Calculated properties

Crystal	Symmetry	Case	Functional	Average volume per atom [Å³ per atom]	observed
CoRhTe6	R-3	-	DFT-r2SCAN	24.2	-
Be1 Se2 Te1 Zn2	P3m1	-	DFT-PBEsol	22.3	-
Al4 N3 P1	Cm	-	DFT (LDA)	12.3	-
scheelite calcium tungstate	-	uniaxial [001] strain of +2%	optB88-vdW	13.4	unstrained CaWO4 (I41/a): volume 13.03 Å³/atom (diffraction)